Mg₂BN₂Br (C2/c)
functional: AMSET without the carriers' screening of phonons (r²SCAN's bands fitted to HSE06's, with spin-orbit coupling)
share of polar phonons in the pure crystal's scattering of holes at 600 K: 97 %
ratio of the best axis's peak power factor with holes at 600 K by AMSET to the worst axis's at that doping: 4.6
peak power factor with holes at 600 K by AMSET along the best axis: 3.3 μW/(cm K²)
conductivity with 10¹⁹ holes per cm³ at 600 K by AMSET: 1 S/cm
mobility with 10¹⁹ holes per cm³ at 600 K by AMSET: 1 cm²/(V s)

VFe₅Al₄ (P4/mmm)
functional: r2SCAN meta-GGA
unscreened plasma energy of free electrons: 2.29 eV
least unscreened plasma energy over polarisations: 1.90 eV
lowest plasmon: 18.35 eV
sunlight absorbed by an opaque piece: 44 %
daylight through a 10 nm film: 19 %
width of hyperbolic range: 0.00 eV

Be2GeSiP4 (I-4), holes
functional: r²SCAN+SOC
Seebeck coefficient at 300 K (doping 1e+18 per cm³): 515 μV/K
Seebeck coefficient at 300 K (doping 1e+19 per cm³): 323 μV/K
Seebeck coefficient at 300 K (doping 1e+20 per cm³): 156 μV/K
Seebeck coefficient at 300 K (doping 1e+21 per cm³): 44 μV/K

In2ZrBr6 (P4/mnc), electrons
functional: r²SCAN+SOC
highest power factor over relaxation time (300 K): 9.5 ×10¹⁰ W/(m K² s)
highest power factor over relaxation time (600 K): 19 ×10¹⁰ W/(m K² s)
highest power factor over relaxation time (900 K): 22 ×10¹⁰ W/(m K² s)

ZrMoN (P4/nmm)
functional: r²SCAN+SOC
volume: 13.5 Å³/atom

NiRhPd₂ (Cm)
functional: r2SCAN meta-GGA
bulk modulus: 199 GPa

KZrO₃ (C2/m)
functional: HSE06 hybrid DFT
electron effective mass: 1.04 m_e

tetragonal CsAgCl₂
functional: r²SCAN+rVV10
percent change of axes for 1 percent of volume (a): 0.35
percent change of axes for 1 percent of volume (c): 0.31

CoAl(110)/BP(110) interface
functional: r²SCAN+rVV10
remark: this method failed its lab check
work of separation: 2.75 J/m²
work of adhesion (at most twice the metal's surface energy): 2.75 J/m²
contact angle: 88 degrees

GaSbO₄ (Cmmm), for T = 600 K
functional: r2SCAN meta-GGA
lattice thermal conductivity: 14 W/(m K)
isotopically pure lattice thermal conductivity: 15 W/(m K)
lattice thermal conductivity in 100 nm grains: 10 W/(m K)
lattice thermal diffusivity: 4.1 mm²/s
isochoric heat capacity: 3.50 MJ/(m³ K)
heat capacity weighted anharmonic linewidth percent of frequency: 2.2

HgBi₂(101̄0) slab (P3̄m1), 7.8 Å thick
functional: rVV10
remark: doubtful: it includes the strain energy of another functional's geometry
surface energy: 0.58 J/m2

AgSnAsTe₃ (P2₁/m), hole carriers
functional: HSE06+SOC
highest power factor over relaxation time (300 K): 19 ×10¹⁰ W/(m K² s)
highest power factor over relaxation time (600 K): 31 ×10¹⁰ W/(m K² s)
highest power factor over relaxation time (900 K): 39 ×10¹⁰ W/(m K² s)

SiO2 (P21/c), -1.5% biaxial strain in the (100) plane
functional: Vashishta (force field)
remark: doubtful: the cells may differ in a second way, such as a distortion that only some of them made, so their differences needn't come from the stated change
volume: 13.6 Å³/atom
lab value: unstrained SiO2 (P3221): volume = 12.55 Å³/atom (diffraction)

KMgTiBr₆ (Cc)
functional: r²SCAN+U+rVV10
magnetic moment: 0.11 μB/atom

Ba₂CaZn₃ (Cmmm)
functional: r2SCAN meta-GGA
nearest neighbours (Ca–Zn): 3.13 Å
nearest neighbours (Ba–Zn): 3.32 Å

Zr3RhO (Cmcm), temperature: 300
functional: Boltzmann equation in PBEsol
mean width of the phonons, as a share of their frequency, at 300 K by the Boltzmann equation in PBEsol: 1.93 %
share of the lattice thermal conductivity that is tunnelling between modes at 300 K by the Boltzmann equation in PBEsol: 3.81 %

FeCoNi₂ (P4/mmm), under biaxial strain of -1% in the (001) plane
functional: r²SCAN+SOC
density of states within about 0.2 eV of the Fermi level: 0.545 states/eV per atom
largest spin moment on one atom: 2.991 μB
largest orbital moment on one atom, in size: 0.067 μB

hexagonal Ce₂O₃
functional: r²SCAN+U
hole mass (along c): 17 m_e

Mg₂Rh₆C (Fm3̄m)
functional: r2SCAN meta-GGA
colour CIELAB (L*): 81
colour CIELAB (a*): 5
colour CIELAB (b*): 4
colour CIELAB (C*): 6

SnC₂O₄ (C2/c), under biaxial strain of -1.5% in the (001) plane
functional: RS-DDH
computed smallest direct gap: 4.590 eV

ScIr₂Ga₂ (P4/mbm)
functional: r2SCAN meta-GGA
magnetic moment: 0.05 μB/atom

PuSbOSe₂ (P4/nmm)
functional: r²SCAN+rVV10
mean Bader charge (Pu): 2.08 e
mean Bader charge (Sb): 0.92 e
mean Bader charge (O): -1.30 e
mean Bader charge (Se): -0.85 e

C₂₄H₁₂F₈I₂N₆O₂ (P1̄)
functional: r²SCAN+rVV10
nearest neighbours (C–I): 2.11 Å

Bi₃O₄F (P2/c)
functional: r2SCAN meta-GGA
isochoric specific heat at 298 K: 0.240 J/(g K)